{"compound": "orthorhombic Mg2SnSe4", "space_group": "Pnma", "method": "r2SCAN+rVV10", "E_form [eV per atom]": -1.02}
{"compound": "tetragonal NpCu4Al8", "space_group": "I4/mmm", "system": "(101) surface plane, Al termination above Al and Cu2Al2", "method": "r²SCAN", "work function Φ [eV]": 4.27}
{"compound": "tetragonal Sc4LiAg3", "space_group": "P4/mmm", "method": "MS-B86bl", "density of states within about 0.2 eV of the Fermi energy [states/eV per atom]": 0.805}
{"compound": "monoclinic C16H19NO4", "space_group": "P21", "method": "r2SCAN+rVV10", "n(N 2p) per atom summed over filled states": 3.2, "centroid of the occupied N 2p PDOS (E_VBM = 0) [eV]": -4.01}
{"compound": "La2Ce2O7", "space_group": "Fd-3m", "method": "HSE", "cell volume per atom [Å³ per atom]": 15.7}
{"compound": "SrS3O10", "space_group": "P21/c", "method": "r²SCAN", "bulk/shear modulus ratio": 1.71, "speed of sound (longitudinal) [km s⁻¹]": 4.04, "speed of sound (transverse waves) [km s⁻¹]": 2.32, "average acoustic velocity [km s⁻¹]": 2.58, "T_D [K]": 309, "κ_min [W/mK]": 0.79}
{"compound": "GdSi", "space_group": "Pnma", "method": "vdW-DF2", "remark": "in its own antiferromagnetic order", "magnetization M [μB/atom]": 0.00, "experiment": "saturation moment per atom = 3.65 μB (single crystal, in a saturating field, 4.2 K, pulsed-field magnetization up to 40 T)"}
{"compound": "KTlAgCl6", "space_group": "C2", "method": "HSE", "calculated band gap [eV]": 1.64}
{"compound": "MgAu6Sb", "space_group": "P4/mmm", "method": "r²SCAN", "L*": 86, "CIE a*": 3, "CIELAB b*": 7, "C*": 7}
{"compound": "cubic SrCaAlGa", "space_group": "F-43m", "method": "HSE", "density of states within about 0.2 eV of the Fermi energy [states/eV per atom]": 0.401, "mean magnitude of the group velocity on the Fermi surface [10⁵ m/s]": 5.480, "G_VRH [GPa]": 23.53, "Young's modulus (Voigt–Reuss–Hill average) [GPa]": 57.23, "c11 [GPa]": 49.68, "c12 [GPa]": 25.55}
{"compound": "tetragonal HfPt9Sn2", "space_group": "P4/mmm", "method": "r²SCAN", "nearest-neighbour Hf–Pt distance [Å]": 2.81, "d_NN(Pt–Pt) [Å]": 2.81, "nearest-neighbour Pt–Sn distance [Å]": 2.84}
{"compound": "orthorhombic Ag2TaSbO6", "space_group": "Imma", "system": "(013) surface plane", "method": "r²SCAN", "remark": "may be polar", "surface energy [J/m²]": 1.10}
{"compound": "cubic BaSrAgBi", "space_group": "F-43m", "method": "r²SCAN", "lowest zone-centre optic mode frequency (negative when imaginary) [cm^-1]": 52.36}
{"compound": "tetragonal Sr2IBrF2", "space_group": "P4mm", "method": "r2SCAN shifted to the HSE06 gap with spin–orbit coupling", "long-wavelength limit of the optical refractive index n_∞": 1.82, "optical permittivity ε_opt": 3.32, "refractive index at 589 nm": 1.86, "long-wavelength Δn": 0.037, "Δn at 589 nm": 0.040, "ν_d": 36}
{"compound": "hexagonal Ru(0001) with a hexagonal Pt2B(0001) overlayer, lattice match 2", "method": "r2SCAN+rVV10", "work of interfacial separation [J/m²]": 4.03, "smallest cross-interface atomic separation [Å]": 2.55, "contact potential difference [eV]": 0.428}
{"compound": "rhombohedral Nb2V3Si", "space_group": "R-3m", "method": "r²SCAN", "n(Nb 4d) per atom summed over filled states": 4.3, "occupied Nb 4d band center relative to the Fermi level [eV]": -1.79, "n(V 3d) per atom summed over filled states": 4.0, "occupied V 3d band center relative to the Fermi level [eV]": -1.52, "n(Si 3p) per atom summed over filled states": 3.0, "occupied Si 3p band center relative to the Fermi level [eV]": -3.63}